Calculated properties

| compound | symmetry | case | functional | remark | result |
|---|---|---|---|---|---|
| Fe14 Ga1 Si1 | P4/mmm | - | r²SCAN | - | magnetic moment 2.31 μB per atom |
| Ta3 W2 | C2/m | - | PBEsol | - | minimum optical phonon frequency ω_min at the Γ point (imaginary modes negative) 110.8 cm^-1 |
| Mg5 S1 Te4 | R3m | - | PBEsol | - | elastic constant C13 26.93 GPa; elastic constant C33 65.54 GPa; elastic constant C44 10.10 GPa; ν_H 0.357; polycrystalline longitudinal sound velocity 3.927 km/s; aggregate shear-wave velocity V_S 1.853 km/s |
| B4 Ca2 Co1 Ir2 Rh2 | Fmmm | - | r²SCAN | - | EFG V_zz (Ca) -3.44 ×10²¹ V/m²; quadrupole asymmetry parameter for calcium 0.75; modulus of the calcium nuclear quadrupole coupling e²Qq/h 3.39 MHz; highest-frequency Ca NQR line 0.684 MHz; EFG V_zz (Co) -2.93 ×10²¹ V/m²; quadrupole asymmetry parameter for cobalt 0.55 |
| Fe2Co2Al | R-3m | - | r²SCAN | - | bulk modulus B 175 GPa |
| Cu2 O2 Tl1 | Imma | - | r²SCAN shifted to the HSE06 gap | - | long-wavelength index of refraction 2.70; high-frequency dielectric constant ε_∞ 7.30; refractive index at a wavelength of 589 nm 3.05; Δn (long-wavelength limit) 0.322; Δn at 589 nm 0.536; absorption threshold for vertical transitions at α = 1 μm⁻¹ 2.46 eV |
| O6 Sc1 Y3 | R-3 | - | r²SCAN | - | static k value 13.1 |
| Ag7Ga5 | C2/m | - | r²SCAN | - | average Bader charge of Ag -0.13 e; average Bader charge of Ga 0.18 e |
| Ag3PS4 | P-43n | - | r²SCAN | - | largest linear electro-optic coefficient 4.19 pm/V; largest product of the cubed refractive index and the Pockels coefficient 72.6 pm/V; max. EO figure of merit n³r/ε_r (ε_r parallel to the field) 5.45 pm/V; index of refraction (n) 2.587 |
| Li2 Na1 Np3 S6 | C2/m | - | r²SCAN | - | electron density-of-states effective mass 0.50 mₑ; effective DOS N_c (T = 300 K) 8.9e+18 per cm³; ΔE to next CB (same spin) 0.55 eV; energy offset to the CBM of the other spin channel 0.64 eV; hole mass 1.0 mₑ; density of states effective mass of holes 1.5 mₑ |
| Mg1 Zr3 | I4/mmm | - | LDA | doubtful: the average over energy may be far from the value at the Fermi level itself, and can even change the other way | density of states within about 0.2 eV of the Fermi energy 0.836 states/eV per atom |
| O64 Si31 Sn1 | C2 | pH: 7 | a Pourbaix diagram (r²SCAN, with tabulated energies of ions and oxides) | - | aqueous decomposition free energy ΔG_pbx at 1.23 V and pH 7 0.06 eV atom⁻¹; mole fraction of constituent elements other than O and H leached or evolved as gas at 1.23 V, pH 7 97 %; V(O-containing solid products)/V(parent) at pH 7, E = 1.23 V 0.0 |